- melt-quenched amorphous La0.1818Hf0.1818O0.6364, Mo substitutional on Hf (Mo_Hf), site average: DFT-HSE06 (remark: this method failed its lab check; a learned potential made the glass) effective electron–electron correlation energy U (charge state +1) 0.76 eV, effective electron–electron correlation energy U (charge state 0) 0.60 eV
- Sc2SbSe (space group R-3m): DFT-r2SCAN interband contribution to ε_2 at 0.5 eV 13, interband contribution to ε_2 at 0.75 eV 7.8, interband contribution to ε_2 at 1 eV 7.1, interband contribution to ε_2 at 1.25 eV 7.3, interband contribution to ε_2 at 1.5 eV 8.4, interband contribution to ε_2 at 2 eV 8.2
- FeGa3 (space group P42/mnm): r²SCAN + SOC (remark: The undoped crystal's own electrons and holes change the coefficient by 10 μV/K or more up to 10¹⁹ per cm³ at 600 K and up to 10²⁰ at 900 K, and the second set's often at heavier doping and lower temperature too. Those values, of which some even have their sign reversed, hang on the gap, and on giving electrons and holes the same relaxation time. HSE06 gives these bands a gap of 0.94 eV) intrinsic electrical conductivity in the a direction divided by the relaxation time at room temperature 2.4e-05 ×10¹⁸ per Ω m s, intrinsic electrical conductivity in the a direction divided by the relaxation time at 600 K 0.023 ×10¹⁸ per Ω m s, intrinsic electrical conductivity in the a direction divided by the relaxation time at 900 K 0.28 ×10¹⁸ per Ω m s, intrinsic c-axis conductivity per unit relaxation time (σ_c/τ) at room temperature 5.4e-05 ×10¹⁸ per Ω m s, intrinsic c-axis conductivity per unit relaxation time (σ_c/τ) at T = 600 K 0.045 ×10¹⁸ per Ω m s, intrinsic c-axis conductivity per unit relaxation time (σ_c/τ) at T = 900 K 0.52 ×10¹⁸ per Ω m s
- SrIr2Ga3 intermetallic (space group Cmcm): DFT-r2SCAN interband contribution to ε_2 at 3 eV 6.6, interband contribution to ε_2 at 5 eV 8.8
- HfSiO4 (100)/Bi2O2Se (101) stack: r²SCAN+rVV10 work of separation W_sep 0.337 J m-2, shortest film–substrate distance 2.73 Å, interface dipole (ID) 0.0363 eV
- dicobalt phosphide (space group Pm): DFT-r2SCAN shear modulus G 101 GPa, modulus of elasticity 264 GPa, lateral contraction ratio ν 0.30, crystal density 7.77 g/cm3, incompressibility K 222 GPa, universal elastic anisotropy index 0.23 [observed: Co2P (Pnma): density = 7.546 g/cm³ (x-ray)]
- PbMgO3 (lead magnesium oxide) (space group R3c): DFT-r2SCAN EFG tensor eigenvalue V_zz for Pb 13.8 ×10²¹ V/m², EFG asymmetry parameter η at the Pb site 0.00, EFG tensor eigenvalue V_zz for Mg 0.42 ×10²¹ V/m², EFG asymmetry parameter η at the Mg site 0.00, Mg quadrupolar coupling constant C_Q (absolute value) 2.04 MHz, highest ν_NQR(Mg) 0.612 MHz
- CuAg8 (space group P-31m): DFT-r2SCAN computed band gap 0.0 eV
- WSi2O6 (space group C2/c): r²SCAN+U valence band effective density of states N_v at room temperature 2e+20 per cm³, energy offset ΔE to the next same-spin valence band 0.06 eV, absolute energy difference between the majority- and minority-spin VBMs 2.34 eV
- (11-20) 2H-YCuO2 surface (space group P63/mmc), 3.5 Å thick layer: DFT-PBEsol computed direct band gap 2.361 eV
- EuIr2B2 (europium iridium boride) (space group Fddd): DFT-r2SCAN (remark: metallic, and in good metals electrons carry most of the heat) ratio of bulk to shear moduli (K/G) 2.75, longitudinal elastic wave velocity (v_l) 4.75 km/s, shear-wave speed c_s 2.35 km/s, Debye velocity 2.64 km/s, Debye characteristic temperature 318 K, κ_min 0.86 W/m-K
- Ti3IrAl2C (titanium iridium aluminum carbide) (space group Fd-3m): DFT-r2SCAN EFG tensor eigenvalue V_zz for Ti -4.48 ×10²¹ V/m², EFG asymmetry parameter η at the Ti site 0.59, Ti quadrupolar coupling constant C_Q (absolute value) 26.8 MHz, highest ν_NQR(Ti) 5.53 MHz, EFG tensor eigenvalue V_zz for Al 0.60 ×10²¹ V/m², EFG asymmetry parameter η at the Al site 0.00
- Ca6GeO8 (space group Fm-3m): DFT-PBEsol Poisson's ratio ν_H in the Hill approximation 0.234, polycrystalline longitudinal sound velocity 7.680 km/s, transverse sound velocity v_t of the polycrystalline aggregate 4.523 km/s, Debye temperature derived from elastic moduli 624.0 K
- silicon(IV) selenide (space group I-42d): r²SCAN+rVV10 F_vib including zero-point energy at 50 K 40 meV atom⁻¹, F_vib including zero-point energy at 100 K 36 meV atom⁻¹, F_vib including zero-point energy at 200 K 17 meV atom⁻¹, F_vib including zero-point energy at 298 K -11 meV atom⁻¹, F_vib including zero-point energy at 600 K -139 meV atom⁻¹, F_vib including zero-point energy at 1000 K -366 meV atom⁻¹
- ScHf2AuN (scandium hafnium gold nitride) (space group P4/mmm): DFT-r2SCAN small-sphere absorption in water over the 400–700 nm range 12 μm²/μm³, small-sphere absorption in water over the 700–1350 nm range 4.6 μm²/μm³
- PtAsTe4 (space group C2/m): r²SCAN+rVV10 bulk modulus B_0 56 GPa
- LaPd6Au6 intermetallic (space group Immm): DFT-r2SCAN small-sphere absorption in water over the 400–700 nm range 19 μm²/μm³, small-sphere absorption in water over the 700–1350 nm range 5.9 μm²/μm³
- GaAl3P4 (gallium aluminum phosphide) (space group P-43m), P-on-Ga antisite defect (P_Ga): DFT-HSE06 ZPL for capture of a valence-band hole (initial charge state +1) 1.25 eV, lattice reorganization energy λ (h⁺ capture, initial q = +1) 0.25 eV, average vibrational quantum for hole capture by a center of charge +1 42 meV, lower bound on the HR factor for hole capture at charge +1 6.0, crossing-point barrier for nonradiative multiphonon hole capture by the center in charge state +1 0.97 eV, vertical emission energy for radiative hole capture by the +1 state 0.99 eV
- Sr3MgPtO6 (strontium magnesium platinum oxide) (space group R-3c), Li substitutional on Sr (Li_Sr): r²SCAN with HSE06 band edges (remark: further charges may be stable) number of unpaired electrons per defect of charge 0 1, number of unpaired electrons per defect of charge -1 0.00
- Y4Ni2Ga5 intermetallic (space group P2/m): DFT-r2SCAN average volume per atom 20 Å^3/atom
- α-aluminium trifluoride, Fe interstitial (Fe_i): DFT-HSE06 (3+/2+) thermodynamic transition level above the valence band edge 1.56 eV, (3+/2+) thermodynamic transition level below the conduction band edge 8.96 eV, (2+/+) thermodynamic transition level above the valence band edge 6.20 eV, (2+/+) thermodynamic transition level below the conduction band edge 4.33 eV, (+/−) thermodynamic transition level above the valence band edge 9.04 eV, (+/−) thermodynamic transition level below the conduction band edge 1.48 eV
- a-B21Co58Fe15Y6: DFT-r2SCAN (remark: a learned potential made the glass) mass per unit volume 7.613 g/cm3, mean coordination number 11.8, average bond length 2.468 Å, energy of formation -0.0241 eV per atom
- TaPd5Au2 (space group I4/mmm): DFT-r2SCAN interband contribution to ε_2 at 3 eV 19, interband contribution to ε_2 at 5 eV 6.2
- Bi12Ge0.667Sn0.333O20 (space group I23), randomly mixed alloy: DFT-r2SCAN heat of mixing 0.2 meV atom⁻¹, interaction parameter of mixing Ω_mix 0.023 eV per shared site, crystal density 9.09 g/cm3, volume in excess of the Vegard's law prediction 0.0 %
- CaNiPN (space group P4/nmm): DFT-r2SCAN Ca 3d projected DOS at the Fermi level (states/eV per Ca atom) 0.10, Ni 3d projected DOS at the Fermi level (states/eV per Ni atom) 0.72, P 3p projected DOS at the Fermi level (states/eV per P atom) 0.32, N 2p projected DOS at the Fermi level (states/eV per N atom) 0.22
- plumbic oxide (space group C2/m): DFT-r2SCAN convex hull distance ΔE_hull 45 meV atom⁻¹, atomization energy per atom 3.75 eV per atom, crystal density 9.01 g/cm3, ΔH_f (incl. SOC) -0.834 eV per atom [observed: PbO2 (P42/mnm): cohesive energy = 970.7 kJ/mol (standard enthalpy of atomisation at 298 K), density = 9.37 g/cm³ (298 K); PbO2 (β, P42/mnm): formation enthalpy = -66.12 kcal/mol (298 K)]
- scheelite-type barium tungsten oxide (space group I41/a), biaxial ε_∥ = -1.5%, (001) plane: HSE06@PBE computed direct band gap 6.595 eV
- RhAl3 intermetallic (space group P4/nmm): DFT-PBEsol (remark: without LO-TO splitting) highest optical phonon frequency at Γ 360 cm-1
- GaZrSbO6 (space group P42nm): r²SCAN shifted to the HSE06 gap n(0) 1.98, electronic contribution to the dielectric constant 3.92, refractive index n (λ = 589 nm) 2.02, long-wavelength birefringence 0.104, refractive-index anisotropy at 589 nm 0.108, Abbe number (ν_d) 40
- TiCo4Pt intermetallic (space group F-43m): mBEEF (remark: doubtful) mean density of states in a window of roughly ±0.2 eV centred on E_F 1.049 states/eV per atom, spin polarisation in the vicinity of the Fermi level -62.28 %, largest single-site spin moment (m_max) 1.765 μ_B
- Sc5RuPt4 (space group P4/mmm): DFT-r2SCAN intensity reflection coefficient at 450 nm 30 %, intensity reflection coefficient at 550 nm 49 %, intensity reflection coefficient at 633 nm 64 %, intensity reflection coefficient at 650 nm 66 %
- tin(IV) oxide (space group P6222): rev-vdW-DF2 average volume per atom 23 Å^3/atom [observed: SnO2 (P42/mnm): volume = 11.91 Å³/atom (diffraction)]